MACE-MPA-0 (machine-learned potential) predicts that Mn₃ZnC (Pm3̄m, cubic) (+2.4% isotropic strain within the (110) plane) has a mean atomic volume of 11.9 Å³/atom.
PBEsol gives TiMnFePt (F4̄3m, cubic) a net magnetization of 1.23 μB/atom.
r2SCAN predicts that LaPdGa2Ge (Imm2) has a bare conduction-electron plasma energy Ep of 3.79 eV, a lowest unscreened intraband plasma energy over electric-field directions of 2.95 eV, an energy of the lowest plasmon mode of 13.65 eV, an interband absorption onset energy of 0.33 eV, an αs (opaque sample) of 43 % and a daylight transmittance of a 10 nm film of 19 %.
r2SCAN gives VAuAl (P4/nmm) a 3d-projected electron count per V site in the occupied bands of 4.0, an occupied V 3d band centre relative to EF of -1.42 eV, a 5d-projected electron count per Au site in the occupied bands of 9.6, an occupied Au 5d band centre relative to EF of -5.26 eV, a 3p-projected electron count per Al site in the occupied bands of 2.4 and an occupied Al 3p band centre relative to EF of -3.83 eV.
r2SCAN gives TiGa₂Al (I4/mmm, tetragonal) a density of states at the Fermi level of 0.36 per eV per atom.
r2SCAN predicts that the (011) surface of TaNb2B4 (Immm) (ending in half a plane of Ta over Nb) has an E_vac − EF of 3.81 eV.
PBE0 gives GdFeO3-type BaZrS₃ (structure relaxed with r2SCAN+rVV10) a calculated smallest valence-to-conduction band separation at the same k-point of 2.46 eV. Experimentally, BaZrS3 (Pnma) has a band gap of 1.78 eV (powder, diffuse reflectance).
r2SCAN with HSE06 band edges gives the H interstitial in AuInS (P2₁/c, monoclinic) (at the chemical potential limit most favorable to the defect) (remark: further charges may be stable) a defect formation energy ΔHD,q (q = +1, EF = EV) of 0.59 eV, a defect formation energy ΔHD,q (q = 0, EF = EV) of 1.90 eV and a defect formation energy ΔHD,q (q = -1, EF = EV) of 3.12 eV.
r2SCAN+rVV10 predicts that Ca₃VN₃(001) on top of CuInS₂(110) has a work of interfacial separation of 1.49 J/m2, a shortest distance across the interface of 2.41 Å and an interfacial dipole shift of -1.89 eV.
a learned potential, on a structure that the potential relaxed and DFT didn't predicts that SrNi₂O₄ (Pbcm, orthorhombic) has a volume of the MLFF-optimized structure without DFT optimization of 10.84 Å³/atom, a MLIP formation energy (MLIP-relaxed structure, no DFT relaxation) of -1.607 eV/atom and a MLIP energy above competing phases (MLIP-relaxed structure, no DFT relaxation) of 137 meV/atom.
PBEsol gives Ga₂Al₅P₄As₃ (R3m, rhombohedral) a single-crystal elastic constant C13 of 41.14 GPa, a single-crystal elastic constant C33 of 156.3 GPa, a single-crystal elastic constant C44 of 38.84 GPa, a VRH Poisson's ratio of 0.265, a HV (empirical estimate) of 6.690 GPa and a vL (polycrystal) of 6.332 km/s.
r2SCAN gives Ta2TeSe2 (P21/m) a Ta-5d N(EF) per eV per Ta atom of 0.72, a Te-5s N(EF) per eV per Te atom of 0.004, a Te-5p N(EF) per eV per Te atom of 0.16 and a Se-4p N(EF) per eV per Se atom of 0.13.
r2SCAN predicts that a neutral Ga-on-Sc antisite (next to 4 Ga, 1 Pd and 3 Rh) in Sc4RhPdGa2 (R-3m) (32-atom cell, from the pure elements) has an E_form of 0.96 eV.
r2SCAN predicts that tetragonal perovskite SrRuO₃ (I4/mcm, tetragonal) has a worst-axis ρ0λ of 25.0 ×10⁻¹⁶ Ω m² and a transport spin polarization of -96 %.
r2SCAN predicts that Mg₈RhGe₂ (C2/m, monoclinic) has a mean atomic volume of 19.4 Å³/atom.
revPBE gives BeAlSiO₄(OH) (P2₁/c, monoclinic) a static relative permittivity of 7.1. In the lab, it shows a static permittivity of 6.64 (a mean over directions, by parallel-plate capacitance, on a single crystal).